CdS₂Sn (space group P3̄m1), keeping the SnHgS₂ lattice by AM05 -> electronic DOS in a window of about ±0.2 eV centered on the Fermi energy 0.242 states/eV per atom, avg. Fermi velocity v_F 3.816 10⁵ m/s
Cu₃SbSe₄ (space group I4̄2m) by MS-PBEl -> electronic DOS in a window of about ±0.2 eV centered on the Fermi energy 0.287 states/eV per atom
(110)-oriented Ba₂Cd surface (space group I4/mmm), 17.8 Å thick layer by PBEsol -> electronic DOS in a window of about ±0.2 eV centered on the Fermi energy 1.112 states/eV per atom
Ru₅Si₄Ta (space group P4/mmm) by LDA -> electronic DOS in a window of about ±0.2 eV centered on the Fermi energy 0.378 states/eV per atom
InPt₅ (space group P6̄2m), -0.8% (0001) biaxial strain by HSE06 -> electronic DOS in a window of about ±0.2 eV centered on the Fermi energy 0.716 states/eV per atom, strain energy per atom 1.897 meV atom⁻¹, average in-plane stress (σ_xx + σ_yy)/2 (tensile > 0) -2.921 GPa
AuMoTi (space group P4/nmm), keeping the TiNbAu lattice by SCAN -> electronic DOS in a window of about ±0.2 eV centered on the Fermi energy 0.578 states/eV per atom
(112̄0)-oriented Cu₂P₂Sn surface (space group P3̄m1), 7.6 Å thick layer by HSE06 -> electronic DOS in a window of about ±0.2 eV centered on the Fermi energy 0.389 states/eV per atom
Pt₂RhZn (space group Cmmm), -4.5% (001) biaxial strain, out-of-plane dimension fixed by HSEsol -> electronic DOS in a window of about ±0.2 eV centered on the Fermi energy 0.494 states/eV per atom, avg. Fermi velocity v_F 6.806 10⁵ m/s, strain energy per atom 120.2 meV atom⁻¹, average in-plane stress (σ_xx + σ_yy)/2 (tensile > 0) -35.25 GPa
1T''-Te₂V, two-dimensional (2D) nanosheet, 1L nanosheet by rVV10 -> electronic DOS in a window of about ±0.2 eV centered on the Fermi energy 0.893 states/eV per atom, degree of spin polarisation around E_F 59.65 %, largest local magnetic moment (spin contribution) 1.301 Bohr magnetons
Fr2WOCl5 (space group I4mm), +2% biaxial strain in the (001) plane by r²SCAN (remark: doubtful: the average over energy may be far from the value at the Fermi level itself, and can even change the other way) -> electronic DOS in a window of about ±0.2 eV centered on the Fermi energy 0.543 states/eV per atom
Se₂Ta (space group R3̄m), +0.8% (0001) biaxial strain by OFR2 -> electronic DOS in a window of about ±0.2 eV centered on the Fermi energy 0.587 states/eV per atom, avg. Fermi velocity v_F 4.591 10⁵ m/s
HfTe (space group P6̄m2) by TM -> electronic DOS in a window of about ±0.2 eV centered on the Fermi energy 0.118 states/eV per atom
Ga₆Pd (space group P4/mmm) by SOGGA -> electronic DOS in a window of about ±0.2 eV centered on the Fermi energy 0.327 states/eV per atom
LaCoGeN (space group P4/nmm) by HSE06 -> electronic DOS in a window of about ±0.2 eV centered on the Fermi energy 0.256 states/eV per atom
CrNb₃ (space group Immm) by r²SCAN -> electronic DOS in a window of about ±0.2 eV centered on the Fermi energy 1.030 states/eV per atom, avg. Fermi velocity v_F 4.137 10⁵ m/s
CuIn (space group P6/mmm) by HSEsol -> electronic DOS in a window of about ±0.2 eV centered on the Fermi energy 0.288 states/eV per atom
Mn₂Sb₂Yb (space group P3̄m1) by PBEsol (remark: doubtful) -> electronic DOS in a window of about ±0.2 eV centered on the Fermi energy 0.999 states/eV per atom
L10 CoPt (space group P4/mmm), uniaxial strain ∥ [001]: -1% by TM -> electronic DOS in a window of about ±0.2 eV centered on the Fermi energy 0.880 states/eV per atom, avg. Fermi velocity v_F 4.298 10⁵ m/s, degree of spin polarisation around E_F -55.97 %, largest local magnetic moment (spin contribution) 1.940 Bohr magnetons, strain energy per atom 1.019 meV atom⁻¹, σ (uniaxial, tension positive) -2.466 GPa; vs measured: CoPt (P4/mmm): ordered moment 1.7 μB (for Co, on a powder)
BRu (space group P6₃/mmc) by revTPSS -> electronic DOS in a window of about ±0.2 eV centered on the Fermi energy 0.242 states/eV per atom, avg. Fermi velocity v_F 7.010 10⁵ m/s, total energy with respect to the P6̄m2 structure 64.54 meV atom⁻¹
(110)-oriented Pt₈Ru surface (space group I4/mmm), 17.6 Å thick layer by PBEsol -> electronic DOS in a window of about ±0.2 eV centered on the Fermi energy 1.776 states/eV per atom
BaNiBi2 (space group Cmcm) by HSE06 -> electronic DOS in a window of about ±0.2 eV centered on the Fermi energy 0.269 states/eV per atom
Co₃FeSc₂ (space group R3̄m), +0.8% (0001) biaxial strain by HSE06 -> electronic DOS in a window of about ±0.2 eV centered on the Fermi energy 0.339 states/eV per atom, degree of spin polarisation around E_F -31.06 %, largest local magnetic moment (spin contribution) 2.865 Bohr magnetons
NTi₂Zr (space group Cmmm) by OFR2 -> electronic DOS in a window of about ±0.2 eV centered on the Fermi energy 0.446 states/eV per atom, avg. Fermi velocity v_F 3.600 10⁵ m/s
GaMn₂NPd (space group P4/mmm) by PBEsol (remark: not the ground state) -> electronic DOS in a window of about ±0.2 eV centered on the Fermi energy 0.597 states/eV per atom, degree of spin polarisation around E_F -35.72 %, largest local magnetic moment (spin contribution) 2.121 Bohr magnetons, MAE (positive for easy axis) 0.077 meV atom⁻¹, MCA energy density (+ easy axis, − easy plane) 1.029 MJ/m³, orbital moment of the most magnetic element 0.034 Bohr magnetons